Calculated properties

According to DFT (r2SCAN), GaZn6Cu in P4/mmm has a d_NN(Cu–Zn) of 2.66 Å, a first-neighbor distance r(Zn–Zn) of 2.66 Å and a d_NN(Zn–Ga) of 2.70 Å. At the HSE06 with spin-orbit coupling level, Al2CTe in I-42d shows a calculated energy gap of 1.26 eV. At the DFT (r2SCAN) level, GaPS2Se2 in P1 shows a polycrystalline transverse sound velocity of 2.177 km/s and a Debye temperature from elastic constants of 245.9 K. According to hybrid DFT (HSE06), Ti4K2O9 in C2/m has a calculated energy gap of 4.81 eV. In experiments on Ti4K2O9 (C2/m), the band gap is 3.54 eV (optical absorption edge). According to DFT (r2SCAN), La12Ni6Bi in Im-3 has a real part of the dielectric function at 633 nm of -2.6 and an absorptive part ε_2 of the complex permittivity for 633 nm light of 16. According to DFT (PBEsol), RuZrLiAs in F-43m has a lowest zone-center optical phonon frequency (negative if imaginary) of 175.6 1/cm, a ⟨ε_∞⟩ of 18.96, a polarization-averaged long-wavelength refractive index of 4.354 and a linear birefringence (e-ray index minus o-ray index) of 0.000. At the PBEsol+DMFT level, Cr4FeCoAl6 in Amm2 (remark: not the ground state) shows a max. long-lived d moment (PM state) of 2.787 μB and an instantaneous d-shell moment (maximum over sites) of 3.159 μB. At the r2SCAN+rVV10 level, K2SrInAs2 in Pmc21 shows an As 4s-band center vs. E_F (occupied states) of -10.50 eV, a 4p orbital population per As atom (occupied states) of 4.4 and an As 4p-band center vs. E_F (occupied states) of -2.22 eV. At the r2SCAN, intrinsic part, bands filled at 300 K level, BiPdSe in P213 shows a SHC for spin along the spin-current direction (r2SCAN) of 48 ħ/e S/cm and a spin Hall conductivity σ_SH from the r2SCAN meta-GGA of 470 ħ/e S/cm. At the r2SCAN+D3(BJ) level, K2Cs2OI2 in I4/mmm shows a CBM effective mass of 0.36 m0. According to DFT (r2SCAN), GaSr6N5 in P6_3/mcm (at 600 K) has a cubic anharmonic force as a percentage of the harmonic force at classical thermal displacements of 26, a four-phonon percentage of the total scattering rate of heat-carrying phonons of 15 and a coherence contribution to lattice thermal conductivity in percent of 24. At the DFT (r2SCAN) level, EuNaP3O9 in P-1 shows a density of states effective mass for electrons of 0.32 m0, a 300 K effective density of conduction-band states N_C of 4.6e+18 cm^-3, a gap to the next-higher conduction band in the same spin channel of 1.51 eV, an exchange splitting between the conduction band minima of the two spin channels of 0.12 eV, a hole DOS mass m_dh of 42 m0 and an effective density of states at the valence band edge at 300 K of 6.8e+21 cm^-3. According to DFT (r2SCAN), RhCoTi2As2 in Pm has an elastic modulus c44 of 74.0 GPa, an elastic modulus c55 of 72.9 GPa, an elastic modulus c66 of 79.1 GPa, an elastic modulus c15 of -12.0 GPa, an elastic modulus c25 of 13.4 GPa and an elastic modulus c35 of 1.1 GPa. At the DFT (r2SCAN) level, Zn5Rh in P-62m shows a volume per atom of 13.6 Å^3/atom. According to G0W0 with spin-orbit coupling, Al4O11As2 in P-1 has a calculated energy gap of 6.25 eV. According to DFT (r2SCAN), InAu6Zr in Pmm2 has an unscreened Drude plasma energy of 4.20 eV, a minimum Drude plasma frequency over polarization directions of 3.74 eV, a ħω of the lowest plasmon of 11.42 eV, a localised surface plasmon Q factor (−ε_1/ε_2) for 633 nm light of 0.06, a solar absorptance of an opaque sample of 38 % and a daylight transmission at 10 nm thickness of 23 %. According to r2SCAN+SOC, PtCuBiS3 in P2_12_12_1 (remark: The undoped crystal's own electrons and holes change the coefficient by 10 μV/K or more up to 10¹⁹ per cm³ at 600 K and up to 10²⁰ at 900 K, and the second set's often at heavier doping and lower temperature too. Those values, of which some even have their sign reversed, hang on the gap, and on giving electrons and holes the same relaxation time. r2SCAN usually makes a gap too narrow) has an undoped electrical conductivity over relaxation time at 300 K of 0.00027 ×10¹⁸ per Ω m s, an undoped electrical conductivity over relaxation time at 600 K of 0.071 ×10¹⁸ per Ω m s and an undoped electrical conductivity over relaxation time at 900 K of 0.55 ×10¹⁸ per Ω m s. According to r2SCAN+rVV10, C10H12N4O3 in P2_1 has a d_NN(H–O) of 0.99 Å, a d_NN(C–H) of 1.08 Å, a d_NN(C–N) of 1.31 Å, a d_NN(C–O) of 1.39 Å and a first-neighbor distance r(C–C) of 1.40 Å. At the rSCAN level, Mg2Hg4Se3S3 in P1 shows a CBM effective mass of 0.09 m0. At the DFT (r2SCAN) level, SnCa2Te3 in Immm (remark: without LO-TO splitting) shows a top zone-centre optical mode of 177 1/cm. At the r2SCAN+rVV10 shifted to the HSE06 gap level, GaCuCOCl4 in P-1 shows a long-wavelength refractive index of 1.73, an electronic dielectric constant of 2.98, a real part of the complex refractive index at 589 nm of 1.76, a long-wavelength Δn of 0.115, a birefringence (λ = 589 nm) of 0.126 and an Abbe no. of 36. At the r2SCAN with HSE06 band edges level, Pt on the Ti site in rutile TiO2 in P4_2/mnm shows a N_unpaired (q = +2) of 2, a N_unpaired (q = +1) of 1, a N_unpaired (q = 0) of 0.00, a N_unpaired (q = -1) of 1 and a N_unpaired (q = -2) of 0.00. According to r2SCAN+rVV10, SnKAsS5 in Pbam (at 300 K) has a κ_L along a of 0.36 W m-1 K-1, a b-axis lattice thermal conductivity of 0.39 W m-1 K-1 and a phonon thermal conductivity parallel to c of 0.80 W m-1 K-1. At the PET-OMAD-S (machine-learned potential) level, the (010) surface plane of Al2GaAg3 in Pmmn (8.7 Å film) shows a surface energy per unit area of 1.09 J/m². According to DFT (r2SCAN), AlAg5Pd2 in Pbam has a d_NN(Pd–Al) of 2.57 Å and a first-neighbor distance r(Ag–Ag) of 2.77 Å. According to DFT (r2SCAN), ZnS in P3m1 has an electron eff. mass (ab plane) of 0.21 m0 and an electron effective mass along c of 0.21 m0. When ZnS (wurtzite, P63mc) is measured, the electron mass is 0.27 m_e (in the basal plane) and the electron mass is 0.28 m_e (along c). At the HISS+SOC level, Bi2InSr in P4/mmm shows a calculated energy gap of 0.00 eV. According to DFT (r2SCAN), Mo6WTa2 in C2/m has an elastic modulus c11 of 391 GPa, an elastic modulus c12 of 189 GPa, an elastic modulus c13 of 204 GPa, an elastic modulus c22 of 413 GPa, an elastic modulus c23 of 192 GPa and an elastic modulus c33 of 396 GPa. At the DFT (r2SCAN) level, TiZnN2 in Pna2_1 shows a hydrostatic piezoelectric charge coefficient of 1.3 pC/N, a minimum principal piezoelectric strain coefficient for a field along the polar axis of -3.1 pC/N, a maximum shear-mode piezoelectric charge coefficient of 7.7 pC/N, a largest squared coupling factor of the thickness-shear mode of 2.5 % and a clamped-film sensing figure of merit of 5.2 GV/m. At the r2SCAN+rVV10 with HSE06 band edges level, a film of KBr(100) on CsPbF3(100) shows a hole barrier from KBr into CsPbF3 of -1.48 eV and an electron barrier from CsPbF3 into KBr of 1.28 eV. At the r2SCAN+rVV10 level, VAgTl2S4 in C2/c shows an elastic modulus c44 of 7.9 GPa, an elastic modulus c55 of 3.5 GPa, an elastic modulus c66 of 7.6 GPa, an elastic modulus c15 of 1.7 GPa, an elastic modulus c25 of -0.7 GPa and an elastic modulus c35 of -2.8 GPa. At the r2SCAN+SOC level, CrCoLi4O6 in C2 shows a Co orbital moment for magnetization along the b axis of 0.045 μB, a Cr orbital moment for magnetization along the b axis of -0.040 μB, a μ_orb of Co (spins ∥ [0.53 0 1]) of 0.039 μB and a μ_orb of Cr (spins ∥ [0.53 0 1]) of -0.035 μB.